| crystal | symmetry | system | expt. | theory | remark | result |
|---|---|---|---|---|---|---|
| Ho3Al5O12 | Ia-3d, No. 230 | - | refractive index 1.863 (garnet, single crystal, at 589 nm) | HSE06 | - | electronic permittivity 3.30; refractive index 1.82; birefringence 0.000; reflectance below the gap 0.084; electronic polarisability 22.2 Å³ per formula unit |
| Pm-3m ScRh3(110) on R-3c LaAlO3(10-14) | - | - | - | r2SCAN+rVV10 | this method failed a lab check: work of separation | work of separation 2.06 J/m² |
| CoRu3 | P-6m2, No. 187 | 300 K | - | r2SCAN | - | median free path (heat carriers) 21 nm; median speed (heat carriers) 2.2 km/s; median lifetime (heat carriers) 9.4 ps |
| antiperovskite Mg3NSb | - | +1.6% biaxial strain parallel to (001), zero out-of-plane strain | Mg3NSb (Pm-3m): smallest direct gap 1.3 eV (film, 295 K, optical absorption onset) | HSE06 | - | calculated band gap 1.27 eV |
| 2H-NbSe2 | - | - | - | r2SCAN+SOC | - | density of states within about 0.2 eV of the Fermi level 0.915 states/eV per atom |
| GeS2 | I-42d, No. 122 | Ge_S | - | r2SCAN with HSE06 band edges | - | zero phonon line (electron capture at charge +2) 2.17 eV; relaxation energy (electron capture at charge +2) 0.74 eV; mean phonon energy (electron capture at charge +2) 25 meV; lower bound on the Huang Rhys factor (electron capture at charge +2) 29.3; classical barrier to nonradiative capture (electron capture at charge +2) 0.68 eV; emission peak if radiative (electron capture at charge +2) 1.43 eV |
| Hf6Pt7Al16 | Fm-3m, No. 225 | - | - | r2SCAN | - | highest phonon frequency 417 cm-1; mean phonon frequency 215 cm-1; Debye temperature of the mean phonon frequency 412 K; widest phonon gap 58 cm-1; zero point energy 40.0 meV/atom; isochoric specific heat at 298 K 0.227 J/(g K) |
| BiZnO2F | P4mm, No. 99 | - | - | r2SCAN + SOC | - | undoped Seebeck coefficient (a, 900 K) -175 μV/K; undoped Seebeck coefficient (c, 900 K) -827 μV/K |
| alpha-Fe2O3 | R-3c, No. 167 | - | - | r2SCAN+U | - | percent change of axes for 1 percent of volume (a) 0.30; percent change of axes for 1 percent of volume (c) 0.41 |
| Cs2Cu3TiF12 | P21/c | - | - | r2SCAN | - | gap slope with pressure -38.2 meV/GPa; calculated gap slope with log volume 1.20 eV; calculated least direct gap slope with log volume 1.24 eV; log moment slope with log volume -0.07; hydrostatic bulk modulus 31.5 GPa |
| Cr3N2 | R-3m, No. 166 | -2.4% strain applied along the [1-100] axis | - | PBEsol | - | density of states within about 0.2 eV of the Fermi level 0.721 states/eV per atom; energy relative to the unstrained cell 8.052 meV/atom; uniaxial stress, positive in tension -12.99 GPa |
| SrAuBiSe3 | P21/m | (010) surface, 12.2 Å film | - | HISS | - | surface electron affinity 4.06 eV |
| CsLi2BiI6 | R-3, No. 148 | - | - | r2SCAN+rVV10 | - | energy above hull 40 meV/atom; cohesive energy 2.62 eV/atom; density 4.16 g/cm³; formation energy with spin-orbit coupling -1.052 eV/atom |
| La2NiGaSi2 | Imm2, No. 44 | - | - | r2SCAN | - | mean interband ε2 from 800 to 2500 nm 25 |
| SrMoF6 | P312, No. 149 | biaxial ε∥ = -0.8%, (11-20) plane | - | HLE17 | - | largest spin moment on one atom 1.785 μB |
| Ag3OsBr6Cl2 | C2/m, No. 12 | - | - | r2SCAN+rVV10 | - | electrons per atom (filled shells, Cl 3p) 5.5; band centre from the Fermi level (filled shells, Cl 3p) -3.19 eV |
| MgIn2S4 | Fd-3m, No. 227 | small electron polaron | - | r2SCAN | no self-trapped carrier was found | trapping energy 0.00 eV |
| MgAg2Zn2 | P4/mbm, No. 127 | - | - | r2SCAN | - | nearest neighbours (Ag–Zn) 2.61 Å; nearest neighbours (Mg–Ag) 2.86 Å |
| MnCrGeO6 | P42nm, No. 102 | 300 K | - | r2SCAN+U | - | lattice thermal conductivity (a) 23 W/(m K); lattice thermal conductivity (b) 23 W/(m K); lattice thermal conductivity (c) 28 W/(m K) |
| Mg4TaNb3N8 | R-3m | - | - | r2SCAN | - | electrons per atom (filled shells, Ta 5d) 2.9; band centre from the Fermi level (filled shells, Ta 5d) -5.10 eV; electrons per atom (filled shells, Nb 4d) 3.2; band centre from the Fermi level (filled shells, Nb 4d) -4.58 eV; electrons per atom (filled shells, N 2p) 4.4; band centre from the Fermi level (filled shells, N 2p) -4.76 eV |
| LuBi3O6 | R-3 | Bi on Lu's site, site 3a at 0 0 0 | - | HSE06 | further charges may be stable | transition level above valence band (+2/0) 1.29 eV; transition level below conduction band (+2/0) 2.16 eV |
| Rh2CoPt3 | Cmmm, No. 65 | - | - | PBEsol | - | formation energy -0.02 eV per atom |
| YScO3 | Imma, No. 74 | O(1s) photoemission peak, reference: IrO2, in space group 136 | - | r2SCAN | - | binding energy from the valence band top 527.94 eV; binding energy shift -2.06 eV; initial state part of the shift -3.61 eV; screening part of the shift 1.55 eV |
| K3Rh9In3Sn8 | R-3m, No. 166 | - | - | r2SCAN+rVV10 | - | volume 23.4 Å³ per atom |
| La6BiSe3S2 | C2/m, No. 12 | - | - | r2SCAN+rVV10 | - | calculated band gap 0.00 eV |
| B27 YCu | - | - | - | r2SCAN | - | plasma frequency 3.02 eV; rms Fermi velocity 3.44 ×10⁵ m/s; resistivity times mean free path 20.4 ×10⁻¹⁶ Ω m²; lowest plasma frequency 2.88 eV; highest plasma frequency 3.25 eV; resistivity times mean free path along best axis 17.5 ×10⁻¹⁶ Ω m² |
| MnCr2SnO6 | R3, No. 146 | - | - | r2SCAN+U and HSE06 | - | static dielectric constant 11.7 |
| Ag2SiF7 | C2/c, No. 15 | - | - | r2SCAN+rVV10 | - | bulk modulus 57 GPa |
| Mg2SiGeO6 | P1, No. 1 | +1.5% strain applied along the [001] axis | - | HSE06@PBE | - | calculated smallest direct gap 2.595 eV |
| Mg2Nb2O7 | C2/m, No. 12 | - | - | r2SCAN | - | depth of the self-trapped electron's level 2.00 eV; electron self-trapping energy 0.75 eV; self-trapping energy of an electron on a metal or metalloid 0.75 eV |
| HfMnRh2 | P4/mmm, No. 123 | - | - | r2SCAN | - | elastic constant (C11) 280 GPa; elastic constant (C12) 111 GPa; elastic constant (C13) 164 GPa; elastic constant (C33) 263 GPa; elastic constant (C44) 101 GPa; elastic constant (C66) 103 GPa |
| ordered MgIn0.2Ga0.8 | P4/mmm, No. 123 | - | - | r2SCAN | - | electrons per atom (filled shells, In 5s) 1.5; band centre from the Fermi level (filled shells, In 5s) -5.35 eV; electrons per atom (filled shells, In 5p) 2.7; band centre from the Fermi level (filled shells, In 5p) -3.03 eV; electrons per atom (filled shells, Ga 4s) 1.6; band centre from the Fermi level (filled shells, Ga 4s) -5.96 eV |